Simulation summary

According to DFT-HSE06, Ba2Cu2CrF12 (P-1) has a theoretical least direct gap of 0.57 eV.
According to DFT-HSE06, argyrodite Li6O(PO4)Cl has a theoretical least direct gap of 7.29 eV and a theoretical band gap with spin-orbit coupling of 7.28 eV.
According to DFT-HSE06, LiAg2PO4 (I-4) has a theoretical least direct gap of 3.43 eV and a theoretical band gap with spin-orbit coupling of 2.75 eV.
According to DFT-HSE06, rock salt barium monoxide has a theoretical least direct gap of 3.30 eV, a density of 6.02 g/cm³ and an energy above competing phases of -498 meV/atom. In experiments on it, the smallest direct gap is 3.98 eV (NaCl type, single crystal, 2 K, direct gap at X point) and the density is 5.992 g/cm³ (rock salt, 298 K, X-ray density).
According to r²SCANh, GdScS3 (Pnma) has a theoretical least direct gap of 2.85 eV. Experimentally, it has a band gap of 2.1 eV (optical band gap).
According to DFT-HSE06, NaAg(NO3)2 (C2/c) has a theoretical least direct gap of 4.01 eV and a theoretical band gap with spin-orbit coupling of 3.97 eV.
According to r²SCAN+rVV10, Cs3US4 (P2/c) has a theoretical least direct gap of 1.24 eV and a theoretical band gap with spin-orbit coupling of 1.00 eV.
At the DFT-HSE06 level, CdIrTeO6 (P-31c) shows a theoretical least direct gap of 1.54 eV.
According to DFT-HSE06, Fr2Rh3Se4 (Fmmm) has a theoretical least direct gap of 1.59 eV.
According to B3LYP, cubic cesium trichlorostannate (Pm-3m) has a theoretical least direct gap of 2.19 eV. When CsSnCl3 (Pm-3m) is measured, the band gap is 2.83 eV (cubic perovskite, powder, 300 K, UV-visible diffuse reflectance).
At the vdW-DF-cx level, Ba3Gd2P4S16 (Pbcn) shows a theoretical least direct gap of 1.50 eV.
At the DFT-HSE06 level, ZrIBr2 (Ama2) shows a theoretical least direct gap of 0.95 eV.